Formula	Space group	Method	Remark	Result	experiment
orthorhombic BaCO3	Pnma, no. 62	HSEsol	-	atomic volume 14.8 Å³/atom	volume = 15.23 Å³/atom (298 K, diffraction)
monoclinic C24H12Cl4O8S8	C2/m, no. 12	r2SCAN+rVV10	-	avg. Bader vol. (C) 9.5 Å^3; avg. Bader vol. (H) 4.0 Å^3; avg. Bader vol. (O) 16.0 Å^3; avg. Bader vol. (S) 22.4 Å^3; avg. Bader vol. (Cl) 28.6 Å^3	-
monoclinic Sr2MgIn3	Cm, no. 8	r2SCAN	-	density of states at the Fermi energy 0.36 per eV per atom	-
monoclinic C17H20N2	P2_1, no. 4	HSE06	-	theoretical minimum direct band gap 3.53 eV; theoretical band-gap energy (incl. SOC) 3.49 eV	-
SrGe5Te6	C2/m	PET-OMat-S (machine-learned potential)	-	lowest zone-center optical phonon frequency (negative if imaginary) -86.46 cm⁻¹	-
orthorhombic MgZr3	Pmm2, no. 25	PBEsol	doubtful: the average over energy may be far from the value at the Fermi level itself, and can even change the other way	electronic density of states near the Fermi level (within about 0.2 eV) 1.123 states/eV per atom	-
orthorhombic LaYPt10	Pmmm, no. 47	r2SCAN	-	R(450 nm) 59 %; R(550 nm) 65 %; R(633 nm) 64 %; R(650 nm) 64 %	-
monoclinic Zr6Ga2C	P2_1/c, no. 14	r2SCAN	-	NN Zr–C separation 2.31 Å; NN Zr–Ga separation 2.74 Å	-